DFT results

Within r2SCAN+U fit to orders, CrCoKF6 [F-43m] (transition: Curie) is found to have a Curie-Weiss temperature by the fit to orders of 107 K, a magnon bandwidth by the fit to orders of 38 meV and a spin-wave stiffness by the fit to orders of 44 meV Å².
Within PBEsol+DMFT at 600 K with a fixed double counting, paramagnetic, LaNi2AsN [Cmcm] is found to have a paramagnet's gap by DMFT of 0.0 eV, a mass enhancement by DMFT of 1.4, an electronic heat capacity coefficient γ by DMFT, per formula unit of 11.1 mJ/(mol K²), a largest instantaneous local moment along one axis by DMFT of 1.06 μB and a paramagnet's largest lasting local moment along one axis by DMFT of 0.1 μB. Measurements on it find a band gap of 0 eV (metallic, no gap).
BaTa2O3(AsO4)2 [R-3m] was studied in DFT (r2SCAN), where its magnetic moment equals 0.00 μB per atom.
Within PET-MAD-S 1.6 (machine-learned potential), TiWGe2 [P4mm] is found to have a formation energy of -0.16 eV per atom.